First-principles data

rhombohedral cadmium germanium nitride (CdGeN2) (R-3m) / PBEsol / wavenumber of the lowest-lying optical phonon at the Brillouin zone centre (negative if imaginary): 81.55 cm⁻¹ / average linear thermal expansion coefficient at 300 K: 10.95 10⁻⁶/K / basal-plane linear expansion coefficient α⊥ at 300 K: 10.63 10⁻⁶/K / linear thermal expansion coefficient parallel to the c axis at 300 K: 11.61 10⁻⁶/K / mode-averaged Grüneisen parameter at T = 300 K: 2.031 / isobaric heat capacity Cp at T = 300 K: 82.28 J/(mol K)
cubic Li2PdGa (F-43m) / PBEsol / wavenumber of the lowest-lying optical phonon at the Brillouin zone centre (negative if imaginary): 159.3 cm⁻¹ / average linear thermal expansion coefficient at 300 K: 18.20 10⁻⁶/K / mode-averaged Grüneisen parameter at T = 300 K: 1.555 / isobaric heat capacity Cp at T = 300 K: 90.68 J/(mol K) / entropy at 298.15 K: 111.96 J/(mol K)
YZnPb (F-43m) / PET-OMAD-S (machine-learned potential) / wavenumber of the lowest-lying optical phonon at the Brillouin zone centre (negative if imaginary): 112.2 cm⁻¹ / average linear thermal expansion coefficient at 300 K: 31.45 10⁻⁶/K / mode-averaged Grüneisen parameter at T = 300 K: 3.140 / isobaric heat capacity Cp at T = 300 K: 79.44 J/(mol K) / entropy at 298.15 K: 140.16 J/(mol K)
hexagonal WC (P-6m2) / PET-OMAD-S (machine-learned potential) / wavenumber of the lowest-lying optical phonon at the Brillouin zone centre (negative if imaginary): 626.9 cm⁻¹ / average linear thermal expansion coefficient at 300 K: 3.686 10⁻⁶/K / basal-plane linear expansion coefficient α⊥ at 300 K: 3.842 10⁻⁶/K / linear thermal expansion coefficient parallel to the c axis at 300 K: 3.375 10⁻⁶/K / mode-averaged Grüneisen parameter at T = 300 K: 1.435 / isobaric heat capacity Cp at T = 300 K: 35.24 J/(mol K) [measured: linear thermal expansion coefficient 5 10⁻⁶/K (298 to 1273 K), linear thermal expansion coefficient 5.2 10⁻⁶/K (hexagonal, in the basal plane, 273 to 2673 K), linear thermal expansion coefficient 4.9 10⁻⁶/K (along c), heat capacity 36.1 J/(mol K) (298 K)]
tetragonal CaCu2Si2 (I4/mmm) / PBEsol / wavenumber of the lowest-lying optical phonon at the Brillouin zone centre (negative if imaginary): 107.2 cm⁻¹ / average linear thermal expansion coefficient at 300 K: 12.85 10⁻⁶/K / mode-averaged Grüneisen parameter at T = 300 K: 1.633 / isobaric heat capacity Cp at T = 300 K: 116.05 J/(mol K) / entropy at 298.15 K: 142.00 J/(mol K)
AlB2P2As (I-4m2) / PBEsol / wavenumber of the lowest-lying optical phonon at the Brillouin zone centre (negative if imaginary): 143.1 cm⁻¹ / average linear thermal expansion coefficient at 300 K: 3.604 10⁻⁶/K / mode-averaged Grüneisen parameter at T = 300 K: 0.663 / isobaric heat capacity Cp at T = 300 K: 108.84 J/(mol K) / entropy at 298.15 K: 96.78 J/(mol K)
TiO2(B) (TiO2) (C2/m) / PBEsol / wavenumber of the lowest-lying optical phonon at the Brillouin zone centre (negative if imaginary): 120.2 cm⁻¹ / average linear thermal expansion coefficient at 300 K: 3.518 10⁻⁶/K / mode-averaged Grüneisen parameter at T = 300 K: 0.789 / isobaric heat capacity Cp at T = 300 K: 55.83 J/(mol K) / entropy at 298.15 K: 50.88 J/(mol K) [measured: TiO2 (phase not stated): linear thermal expansion coefficient 7 10⁻⁶/K, heat capacity 55.27 J/(mol K), standard entropy 50.33 J/(mol K) (298 K); TiO2 (rutile, P42/mnm): Grüneisen parameter 1.3 (298 K)]
trigonal Hf2TiC3 (P-3m1) / PBEsol / wavenumber of the lowest-lying optical phonon at the Brillouin zone centre (negative if imaginary): 126.3 cm⁻¹ / average linear thermal expansion coefficient at 300 K: 5.548 10⁻⁶/K / basal-plane linear expansion coefficient α⊥ at 300 K: 5.713 10⁻⁶/K / linear thermal expansion coefficient parallel to the c axis at 300 K: 5.218 10⁻⁶/K / mode-averaged Grüneisen parameter at T = 300 K: 1.595 / isobaric heat capacity Cp at T = 300 K: 111.06 J/(mol K)
L21 ScNi2Ga / PBEsol / wavenumber of the lowest-lying optical phonon at the Brillouin zone centre (negative if imaginary): 131.2 cm⁻¹ / average linear thermal expansion coefficient at 300 K: 13.97 10⁻⁶/K / mode-averaged Grüneisen parameter at T = 300 K: 2.079 / isobaric heat capacity Cp at T = 300 K: 97.88 J/(mol K) / entropy at 298.15 K: 131.00 J/(mol K)
half-Heusler TiNiGe (F-43m) / PBEsol / wavenumber of the lowest-lying optical phonon at the Brillouin zone centre (negative if imaginary): 245.9 cm⁻¹ / average linear thermal expansion coefficient at 300 K: 8.008 10⁻⁶/K / mode-averaged Grüneisen parameter at T = 300 K: 1.502 / isobaric heat capacity Cp at T = 300 K: 68.31 J/(mol K) / entropy at 298.15 K: 76.38 J/(mol K)
TiSiC2 (P-4m2) / PBEsol / wavenumber of the lowest-lying optical phonon at the Brillouin zone centre (negative if imaginary): 255.5 cm⁻¹ / average linear thermal expansion coefficient at 300 K: 2.107 10⁻⁶/K / mode-averaged Grüneisen parameter at T = 300 K: 0.513 / isobaric heat capacity Cp at T = 300 K: 65.36 J/(mol K) / entropy at 298.15 K: 52.64 J/(mol K)
arsenopyrite-type RuAsS / PET-OMAD-S (machine-learned potential) / wavenumber of the lowest-lying optical phonon at the Brillouin zone centre (negative if imaginary): 133.6 cm⁻¹ / average linear thermal expansion coefficient at 300 K: 6.344 10⁻⁶/K / mode-averaged Grüneisen parameter at T = 300 K: 1.304 / isobaric heat capacity Cp at T = 300 K: 66.00 J/(mol K) / entropy at 298.15 K: 69.81 J/(mol K)
B20 iron monosilicide (FeSi), at 4 gigapascals / PBEsol / wavenumber of the lowest-lying optical phonon at the Brillouin zone centre (negative if imaginary): 216.4 cm⁻¹ / average linear thermal expansion coefficient at 300 K: 6.397 10⁻⁶/K / mode-averaged Grüneisen parameter at T = 300 K: 1.552 / isobaric heat capacity Cp at T = 300 K: 41.06 J/(mol K) / entropy at 298.15 K: 35.74 J/(mol K) [measured: FeSi (P213) at ambient pressure: linear thermal expansion coefficient 13 10⁻⁶/K (298 K), heat capacity 49.8 J/(mol K) (298 K), standard entropy 46.02 J/(mol K)]
D022 NbPd3 (I4/mmm) / PET-OMAD-S (machine-learned potential) / wavenumber of the lowest-lying optical phonon at the Brillouin zone centre (negative if imaginary): 146.4 cm⁻¹ / average linear thermal expansion coefficient at 300 K: 10.71 10⁻⁶/K / basal-plane linear expansion coefficient α⊥ at 300 K: 9.116 10⁻⁶/K / linear thermal expansion coefficient parallel to the c axis at 300 K: 13.88 10⁻⁶/K / mode-averaged Grüneisen parameter at T = 300 K: 2.538 / isobaric heat capacity Cp at T = 300 K: 97.56 J/(mol K)
InAlP2 (P3m1) / PET-OMAD-S (machine-learned potential) / wavenumber of the lowest-lying optical phonon at the Brillouin zone centre (negative if imaginary): 69.61 cm⁻¹ / average linear thermal expansion coefficient at 300 K: 3.281 10⁻⁶/K / basal-plane linear expansion coefficient α⊥ at 300 K: 4.275 10⁻⁶/K / linear thermal expansion coefficient parallel to the c axis at 300 K: 1.294 10⁻⁶/K / mode-averaged Grüneisen parameter at T = 300 K: 0.455 / isobaric heat capacity Cp at T = 300 K: 87.20 J/(mol K)
ε-zirconium(II) hydride (ZrH2), at 5 gigapascals / PBEsol / wavenumber of the lowest-lying optical phonon at the Brillouin zone centre (negative if imaginary): 1124 cm⁻¹ / average linear thermal expansion coefficient at 300 K: 4.554 10⁻⁶/K / mode-averaged Grüneisen parameter at T = 300 K: 1.167 / isobaric heat capacity Cp at T = 300 K: 28.743 J/(mol K) / entropy at 298.15 K: 32.82 J/(mol K) [measured: ZrH2 (I4/mmm) at ambient pressure: linear thermal expansion coefficient 9.3 10⁻⁶/K (polycrystal, 297 to 573 K, X-ray diffraction), heat capacity 31 J/(mol K) (single crystal, 298 K), standard entropy 35 J/(mol K) (single crystal, 298 K)]
hexagonal diamond elemental tin (Sn) (P63/mmc) / PET-OMAD-S (machine-learned potential) / wavenumber of the lowest-lying optical phonon at the Brillouin zone centre (negative if imaginary): 26.80 cm⁻¹ / average linear thermal expansion coefficient at 300 K: 4.043 10⁻⁶/K / basal-plane linear expansion coefficient α⊥ at 300 K: 7.669 10⁻⁶/K / linear thermal expansion coefficient parallel to the c axis at 300 K: -3.209 10⁻⁶/K / mode-averaged Grüneisen parameter at T = 300 K: 0.427 / isobaric heat capacity Cp at T = 300 K: 24.22 J/(mol K) [measured: Sn (I41/amd): Grüneisen parameter 2.11 (293 K); Sn (body-centered tetragonal, I41/amd): heat capacity 26.8 J/(mol K) (298 K); Sn (β (body-centered tetragonal), I41/amd): linear thermal expansion coefficient 23.5 10⁻⁶/K (300 K); Sn (β, I41/amd): linear thermal expansion coefficient 15.8 10⁻⁶/K (single crystal, in the basal plane, 273 K), linear thermal expansion coefficient 30.5 10⁻⁶/K (single crystal, along c, 293 K)]
ilmenite-type MgGeO3 (R-3), at 12 GPa / PBEsol / wavenumber of the lowest-lying optical phonon at the Brillouin zone centre (negative if imaginary): 210.4 cm⁻¹ / average linear thermal expansion coefficient at 300 K: 5.251 10⁻⁶/K / mode-averaged Grüneisen parameter at T = 300 K: 1.170 / isobaric heat capacity Cp at T = 300 K: 85.80 J/(mol K) / entropy at 298.15 K: 64.80 J/(mol K) [measured: MgGeO3 (R-3) at ambient pressure: linear thermal expansion coefficient 7.77 10⁻⁶/K (333 K, X-ray powder diffraction); MgGeO3 (phase not stated) at ambient pressure: standard entropy 70.5 J/(mol K) (298 K)]
L12 ScGa3 (Pm-3m) / PET-OMAD-S (machine-learned potential) / wavenumber of the lowest-lying optical phonon at the Brillouin zone centre (negative if imaginary): 123.8 cm⁻¹ / average linear thermal expansion coefficient at 300 K: 19.26 10⁻⁶/K / mode-averaged Grüneisen parameter at T = 300 K: 1.883 / isobaric heat capacity Cp at T = 300 K: 98.28 J/(mol K) / entropy at 298.15 K: 142.56 J/(mol K)
KZnAs (P63/mmc) / PET-OMAD-S (machine-learned potential) / wavenumber of the lowest-lying optical phonon at the Brillouin zone centre (negative if imaginary): 45.87 cm⁻¹ / average linear thermal expansion coefficient at 300 K: 25.85 10⁻⁶/K / basal-plane linear expansion coefficient α⊥ at 300 K: 12.96 10⁻⁶/K / linear thermal expansion coefficient parallel to the c axis at 300 K: 51.64 10⁻⁶/K / mode-averaged Grüneisen parameter at T = 300 K: 1.621 / isobaric heat capacity Cp at T = 300 K: 74.76 J/(mol K)
hexagonal NaSnN (P63mc) / PBEsol / wavenumber of the lowest-lying optical phonon at the Brillouin zone centre (negative if imaginary): 36.50 cm⁻¹ / average linear thermal expansion coefficient at 300 K: 14.67 10⁻⁶/K / basal-plane linear expansion coefficient α⊥ at 300 K: 11.31 10⁻⁶/K / linear thermal expansion coefficient parallel to the c axis at 300 K: 21.40 10⁻⁶/K / mode-averaged Grüneisen parameter at T = 300 K: 1.156 / isobaric heat capacity Cp at T = 300 K: 65.79 J/(mol K)
2H-copper indium oxide (CuInO2) / PET-OMAD-S (machine-learned potential) / wavenumber of the lowest-lying optical phonon at the Brillouin zone centre (negative if imaginary): 30.18 cm⁻¹ / average linear thermal expansion coefficient at 300 K: 2.363 10⁻⁶/K / basal-plane linear expansion coefficient α⊥ at 300 K: -2.429 10⁻⁶/K / linear thermal expansion coefficient parallel to the c axis at 300 K: 11.95 10⁻⁶/K / mode-averaged Grüneisen parameter at T = 300 K: 0.361 / isobaric heat capacity Cp at T = 300 K: 80.96 J/(mol K)
NaHF2 (R-3m) / PBEsol / wavenumber of the lowest-lying optical phonon at the Brillouin zone centre (negative if imaginary): 154.8 cm⁻¹ / average linear thermal expansion coefficient at 300 K: 29.77 10⁻⁶/K / basal-plane linear expansion coefficient α⊥ at 300 K: 42.53 10⁻⁶/K / linear thermal expansion coefficient parallel to the c axis at 300 K: 4.249 10⁻⁶/K / mode-averaged Grüneisen parameter at T = 300 K: 1.184 / isobaric heat capacity Cp at T = 300 K: 70.56 J/(mol K) [measured: heat capacity 75 J/(mol K) (298 K)]
hexagonal tantalum diboride (TaB2), at 3 gigapascals / PBEsol / wavenumber of the lowest-lying optical phonon at the Brillouin zone centre (negative if imaginary): 420.4 cm⁻¹ / average linear thermal expansion coefficient at 300 K: 5.829 10⁻⁶/K / basal-plane linear expansion coefficient α⊥ at 300 K: 3.077 10⁻⁶/K / linear thermal expansion coefficient parallel to the c axis at 300 K: 11.33 10⁻⁶/K / mode-averaged Grüneisen parameter at T = 300 K: 1.896 / isobaric heat capacity Cp at T = 300 K: 49.98 J/(mol K) [measured: TaB2 (AlB2 type, P6/mmm) at ambient pressure: heat capacity 48.12 J/(mol K); TaB2 (P6/mmm) at ambient pressure: linear thermal expansion coefficient 8.5 10⁻⁶/K (mean coefficient, dilatometry), linear thermal expansion coefficient 5.85 10⁻⁶/K (polycrystal, in the basal plane, 298 to 1023 K, high-temperature X-ray diffraction), linear thermal expansion coefficient 7.14 10⁻⁶/K (polycrystal, along c, 298 to 1023 K, high-temperature X-ray diffraction)]